DFT results

r²SCAN predicts that LiN3 in C2/m has a dω/dP of the highest-frequency Γ-point mode of 8.41 cm⁻¹ per GPa, a Grüneisen parameter γ of the highest Γ-point mode of 0.13, a Raman pressure coefficient ∂ω/∂p (highest-frequency Raman line) of 5.37 cm⁻¹ per GPa, a smallest zone-centre mode Grüneisen parameter γi (ω > 50 cm⁻¹) of -0.07, a bulk modulus from hydrostatic compression of 35 GPa and an ω_max(Γ) without LO-TO splitting of 2215 cm-1. In experiments on LiN3 (C2/m), the highest zone-centre phonon is 2092 cm⁻¹ (infrared-active asymmetric azide stretch).
r²SCAN gives orthorhombic AgLaLi2 in Cmcm a dω/dP of the highest-frequency Γ-point mode of 18.95 cm⁻¹ per GPa, a Grüneisen parameter γ of the highest Γ-point mode of 1.54, a Raman pressure coefficient ∂ω/∂p (highest-frequency Raman line) of 10.16 cm⁻¹ per GPa, a smallest zone-centre mode Grüneisen parameter γi (ω > 50 cm⁻¹) of -0.40 and a bulk modulus from hydrostatic compression of 27 GPa.
r²SCAN gives AlSiCN in P3m1 a dω/dP of the highest-frequency Γ-point mode of 4.62 cm⁻¹ per GPa, a Grüneisen parameter γ of the highest Γ-point mode of 1.25, a Raman pressure coefficient ∂ω/∂p (highest-frequency Raman line) of 4.62 cm⁻¹ per GPa, a smallest zone-centre mode Grüneisen parameter γi (ω > 50 cm⁻¹) of 0.01, a bulk modulus from hydrostatic compression of 217 GPa and an ω_max(Γ) without LO-TO splitting of 801 cm-1.